{"compound": "In2Ag4Sr", "space_group": "I4/mmm, No. 139", "method": "r2SCAN meta-GGA", "magnetic moment per atom [μB per atom]": 0.00}
{"compound": "rock-salt LaP", "system": "uniaxial strain ε = -0.75% along [001]", "method": "DFT (PBEsol)", "mean atomic volume [A^3/atom]": 26.6, "measured": "unstrained LaP (Fm-3m): volume 27.34 Å³/atom (diffraction)"}
{"compound": "TbSiBO5", "space_group": "P31, No. 144", "method": "r2SCAN meta-GGA", "remark": "4f moments left out", "magnetic moment per atom [μB per atom]": 0.00}
{"compound": "PbPdHf", "space_group": "F-43m, No. 216", "method": "DFT (PBEsol)", "remark": "doubtful: the gap is so narrow that the bands may be inverted", "conduction-band effective mass [mₑ]": 0.48}
{"compound": "Eu2GeO4", "space_group": "I4/mmm, No. 139", "method": "r²SCAN+rVV10", "remark": "the magnetic order is undecided", "magnetic moment per atom [μB per atom]": 2.00}
{"compound": "Sn5C3Ge2", "space_group": "P3m1, No. 156", "method": "WC", "formation energy from the elements [eV atom⁻¹]": 0.68}
{"compound": "PoO2", "space_group": "Fm-3m, No. 225", "method": "r²SCAN+rVV10", "volumetric mass density [g cm⁻³]": 9.95, "signed distance to the hull of all other phases (positive above) [meV atom⁻¹]": 55, "atomization energy per atom [eV atom⁻¹]": 3.82, "measured": "density 8.9 g/cm³ (cubic, 298 K)"}
{"compound": "HfZrTiN3", "space_group": "I4mm", "method": "PET-OMAD-S (machine-learned potential)", "lowest zone-center optical phonon frequency (negative if imaginary) [1/cm]": 143.7}
{"compound": "skippenite (Bi2Se2Te)", "space_group": "R-3m, No. 166", "system": "nanosheet, 1 monolayer", "method": "PBE+D3(BJ)", "cleaving energy [J/m²]": 0.42}
{"compound": "body-centered cubic Na", "system": "under an applied pressure of 6 GPa", "method": "DFT (PBEsol)", "C44 [GPa]": 11.72, "isotropic Poisson ratio (VRH)": 0.403, "measured": "Na (bcc, Im-3m) at ambient pressure: Poisson's ratio 0.34 (298 K); Na (cubic, Im-3m) at ambient pressure: C44 4.2 GPa (single crystal, 298 K, adiabatic)"}
{"compound": "WHfSe4", "space_group": "Cm", "system": "sheet, 2 layers", "method": "r²SCAN+D3(BJ)", "cleaving energy [J/m²]": 0.43}
{"compound": "delta-TiH2", "system": "(001) plane strained biaxially by -4.5%", "method": "DFT (PBE)", "mean atomic volume [A^3/atom]": 7.0, "measured": "unstrained TiH2 (Fm-3m): volume 7.25 Å³/atom (diffraction)"}
{"compound": "BeGeN2", "space_group": "P-3m1, No. 164", "method": "HSE06 hybrid DFT", "calculated electronic band gap [eV]": 3.92, "measured": "BeGeN2 (Pmc21): band gap 4.9 eV (powder, diffuse reflectance)"}
{"compound": "TaAlPt2O8", "space_group": "Immm, No. 71", "method": "r2SCAN meta-GGA", "calculated electronic band gap [eV]": 0.66}
{"compound": "Al6ThNdLa", "space_group": "P6mm, No. 183", "system": "pH: 7", "method": "a Pourbaix diagram (r²SCAN, with tabulated energies of ions and oxides)", "energy above the Pourbaix hull at pH = 7 and E = 0 V [eV atom⁻¹]": 4.69, "proportion of atoms other than O and H forming aqueous or gaseous species at 0 V and pH 7 [%]": 22, "volume ratio of oxygen-containing solid products to the parent phase at pH 7 and 0 V": 1.5}
{"compound": "β-MgPd3", "space_group": "Pm-3m", "method": "PBEsol with the coupling to phonons", "linear specific heat coefficient [mJ/(mol K²)]": 12.75}
{"compound": "2H-WSe2", "system": "(0001) plane strained biaxially by +2.4%", "method": "PBE+D3(BJ)", "remark": "doubtful", "low-frequency dielectric constant": 13.5, "measured": "unstrained WSe2 (P63/mmc): static permittivity 9 (along c)"}
{"compound": "ZrBaF6", "space_group": "Fm-3m, No. 225", "method": "r2SCAN meta-GGA", "mean atomic volume [A^3/atom]": 24.6, "measured": "ZrBaF6 (Cmme): volume 15.02 Å³/atom (293 K, diffraction)"}
{"compound": "MnBaSb2", "space_group": "Imm2, No. 44", "method": "HSE06 hybrid DFT", "calculated electronic band gap [eV]": 0.53}
{"compound": "Cu3Li", "space_group": "Pm-3m, No. 221", "method": "r2SCAN meta-GGA", "near-Fermi-level density of states (DOS, window half-width ≈ 0.4 eV) [states/eV per atom]": 0.270}
{"compound": "L12 Ni3Pt", "space_group": "Pm-3m, No. 221", "method": "PET-OMat-S (machine-learned potential)", "VRH shear modulus G [GPa]": 89.00, "Young's modulus E in the Hill approximation [GPa]": 233.5, "C11 [GPa]": 284.3, "C12 [GPa]": 168.1, "C44 [GPa]": 118.5}
{"compound": "La3Ca", "space_group": "Pm-3m, No. 221", "method": "DFT (PBEsol)", "calculated electronic band gap [eV]": 0.00}
{"compound": "InNi2Sc", "space_group": "Fm-3m, No. 225", "method": "r2SCAN meta-GGA", "mean atomic volume [A^3/atom]": 15.1}
{"compound": "rutile-type RuO2", "system": "wavelength: 633, thickness: 200", "method": "PBEsol, from the optical spectrum", "free-carrier plasma energy [eV]": 3.65, "measured": "plasma energy 5.22 eV (Drude term of Drude-Lorentz fit, bulk)"}
{"compound": "Al3PAs2", "space_group": "Cm, No. 8", "system": "neutral phosphorus self-interstitial (P_i), supercell size: 36 atoms", "method": "DFT (PBE)", "total spin moment per cell [μ_B]": 0.989, "largest local magnetic moment (spin contribution) [μ_B]": 0.113}
{"compound": "SnCa4Te5", "space_group": "I4/m, No. 87", "system": "gap: HSE06, wavelength: 589, thickness: 500", "method": "r²SCAN with independent particles and HSE06's gap", "variation of the optical absorption onset with polarisation [eV]": 0.86, "absorption coefficient at 589 nm [per μm]": 15.65, "theoretical maximum solar cell efficiency for a film 500 nm thick [%]": 26.3, "electronic contribution to the relative permittivity at the independent-particle level": 8.50}
{"compound": "AcAsO4", "space_group": "I41/a, No. 88", "system": "gap: HSE06", "method": "the Bethe-Salpeter equation (on r²SCAN's bands)", "lowest singlet exciton binding energy from the Bethe–Salpeter equation [eV]": 0.618, "exciton singlet–triplet splitting [meV]": 389.5}
{"compound": "γ-Ni2SiO4", "method": "r²SCAN+U", "formation energy from the elements [eV atom⁻¹]": -2.05, "measured": "formation enthalpy -1390 kJ/mol, or -2.058 eV/atom (powder, 298.15 K)"}
{"compound": "Ga6Fe6Hf", "space_group": "Immm, No. 71", "method": "r2SCAN meta-GGA", "maximum on-site magnetic moment [μ_B]": 2.53, "magnetisation μ0M [T]": 0.90, "absolute value of the spin polarization at EF [%]": 42, "min(E_non-FM) − EFM [meV per magnetic atom]": 28}
{"compound": "Nb4MnN5", "space_group": "Cm, No. 8", "method": "r2SCAN meta-GGA", "maximum on-site magnetic moment [μ_B]": 3.36, "magnetisation μ0M [T]": 0.00, "absolute value of the spin polarization at EF [%]": 0.0, "min(E_non-FM) − EFM [meV per magnetic atom]": -69}
{"compound": "LiZn", "space_group": "Pm-3m", "method": "MS2", "near-Fermi-level density of states (DOS, window half-width ≈ 0.2 eV) [states/eV per atom]": 0.299, "mean magnitude of the group velocity on the Fermi surface [10⁵ m/s]": 10.67}
{"compound": "ThLa2O4Cl2", "space_group": "I4/mmm, No. 139", "method": "r2SCAN meta-GGA", "magnetic moment per atom [μB per atom]": 0.00}